First-principles data

perovskite-type NbRbO$_{3}$ [Amm2, #38] by hybrid DFT (HSE06) → computed band gap 4.07 eV
Cu2ZnS2 [I-42d] by r²SCAN+rVV10 → volume 18.5 Å³ per atom
LaMn2N2 [I4/mmm] by DFT (r2SCAN) → energy of formation -0.66 eV per atom
PdNi$_{3}$N [Pm$\bar{3}$m, #221] by DFT (r2SCAN) → density 9.22 g/cm³, energy above competing phases -5 meV/atom, cohesive energy 4.58 eV/atom, states at Fermi level 1.19 per eV per atom
TbRhSi3 [I4mm] by DFT (r2SCAN) → density 6.82 g/cm³, energy above competing phases 8 meV/atom, states at Fermi level 0.29 per eV per atom
sudburyite (PdSb), under biaxial strain of +3% in the (0001) plane by DFT-LDA → volume 20.6 Å³ per atom [expt.: unstrained PdSb (P63/mmc): volume = 20.10 Å³/atom (diffraction)]
InCl [Fm$\bar{3}$m, #225] by DFT (PBEsol) → mean electron mass 0.25 electron masses
RbWCl6 [R-3] by r²SCAN+rVV10 → energy of formation -1.47 eV per atom
ordered Hg$_{0.5}$Cd$_{0.5}$S [Cm, #8], neutral sulfur monovacancy (V$_{S}$) (site 1 of 6), supercell size: 36 atoms, reference: pure elements by DFT (PBE) → defect formation energy 1.67 eV
MoBr$_{3}$ [P6$_{3}$/mcm, #193], element: Mo by PBEsol+U+V (U and V by linear response) → band gap by PBEsol+U+V 3.03 eV
IrBa$_{2}$NaO$_{6}$ [Fm$\bar{3}$m, #225] by DFT (r2SCAN) → largest atomic moment 0.72 μB, magnetisation 0.00 T, size of the spin polarisation at Fermi level 0.0 %, lead of parallel spins over the best other order -15 meV per magnetic atom
Pb$_{2}$SrI$_{6}$ [P321, #150] by r²SCAN+rVV10 → net moment 0.00 μB per atom